Computed values

Compound & Space group & Case & measured & Theory & Remark & Result \\
\hline
double perovskite CrFeLa$_{2}$O$_{6}$ & P2$_{1}$/c & - & - & DFT-HSE06 & - & calculated direct band gap 3.19 eV \\
Co$_{4}$LiSb$_{4}$V$_{3}$ & I$\bar{4}$2m & - & - & DFT-HSE06 & - & calculated direct band gap 1.68 eV; calculated E$_{g}$ (with SOC) 1.22 eV; calculated min. direct gap (incl. SOC) 1.65 eV \\
Bi$_{3}$Mg$_{2}$Ni$_{3}$Ta & Cc & - & - & DFT-HSE06 & - & calculated direct band gap 0.60 eV; calculated E$_{g}$ (with SOC) 0.44 eV; calculated min. direct gap (incl. SOC) 0.62 eV \\
At$_{4}$CuIn & I$\bar{4}$ & - & - & DFT-HSE06 & - & calculated direct band gap 1.61 eV; calculated E$_{g}$ (with SOC) 0.78 eV; calculated min. direct gap (incl. SOC) 0.78 eV \\
AmLiO$_{3}$Rb & Cmcm & - & - & DFT-HSE06 & - & calculated direct band gap 1.91 eV \\
O$_{4}$RuY & P2$_{1}$/c & - & - & DFT-HSE06 & - & calculated direct band gap 1.89 eV \\
CCaCl$_{2}$N$_{2}$Yb & Cm & - & - & DFT-HSE06 & - & calculated direct band gap 3.26 eV; calculated E$_{g}$ (with SOC) 2.60 eV; calculated min. direct gap (incl. SOC) 2.63 eV \\
As$_{6}$HgSi$_{3}$Zn$_{2}$ & Fdd2 & - & - & DFT-r2SCAN & - & calculated direct band gap 1.16 eV \\
SrBr2·6H2O & P321 & - & - & DFT-HSE06 & - & calculated direct band gap 5.47 eV; calculated E$_{g}$ (with SOC) 5.42 eV \\
Cs2RbPaO4 & P2/m & - & - & DFT-HSE06 & - & calculated direct band gap 3.51 eV; calculated E$_{g}$ (with SOC) 3.37 eV; calculated min. direct gap (incl. SOC) 3.37 eV \\
LiHoZrS4 & Imma & - & - & DFT-HSE06 & 4f levels left out & calculated direct band gap 2.02 eV \\
Ag$_{2}$Cl$_{8}$TcTl & P$\bar{1}$ & - & - & DFT-HSE06 & - & calculated direct band gap 0.85 eV \\
BeCaO$_{2}$ & P3$_{1}$21 & - & - & DFT-HSE06 & - & calculated direct band gap 7.08 eV \\
As$_{4}$Ru & P2$_{1}$/c & - & - & DFT-HSE06 & - & calculated direct band gap 0.98 eV \\
P-phase NaNbO$_{3}$ & - & r2SCAN-optimized structure & smallest direct gap 4.45 eV (295 K, spectroscopic ellipsometry) & G0W0@r2SCAN, plus r2SCAN's shift by spin-orbit coupling & - & calculated direct band gap 4.17 eV \\
CsHg$_{2}$MgRbTe$_{4}$ & Ima2 & - & - & r2SCAN+rVV10 & - & calculated direct band gap 1.71 eV \\
CuKO$_{9}$P$_{3}$ & P1 & - & - & DFT-r2SCAN & - & calculated direct band gap 1.24 eV \\
C$_{2}$HfN$_{5}$Sc & Cmcm & - & - & r2SCAN+rVV10 & - & calculated direct band gap 2.32 eV \\
CsAgCdS2 & Cccm & - & CsAgCdS2 (alloy, I4/mmm): band gap 2.42 eV (diffuse reflectance) & DFT-HSE06 & - & calculated direct band gap 3.27 eV \\
Cu$_{2}$O$_{4}$PtZn & Cmmm & - & - & r2SCANh & - & calculated direct band gap 2.26 eV; ρ$_{calc}$ 8.18 g/cm^3; energy above the lowest-energy combination of other phases 37 meV atom⁻¹ \\
NaSrLaH6 & P3 & - & - & DFT-HSE06 & - & calculated direct band gap 4.56 eV; calculated E$_{g}$ (with SOC) 3.99 eV \\
Ba2RhIrO6 & C2/m & - & - & DFT-r2SCAN & - & calculated direct band gap 0.13 eV \\
AuBr$_{4}$Fe & P$\bar{4}$2c & - & - & r2SCAN+U+rVV10 & - & calculated direct band gap 1.39 eV; calculated E$_{g}$ (with SOC) 1.20 eV \\
Cr$_{2}$NdO$_{8}$Rb & P$\bar{3}$m1 & - & - & DFT-HSE06 & 4f levels left out & calculated direct band gap 4.08 eV \\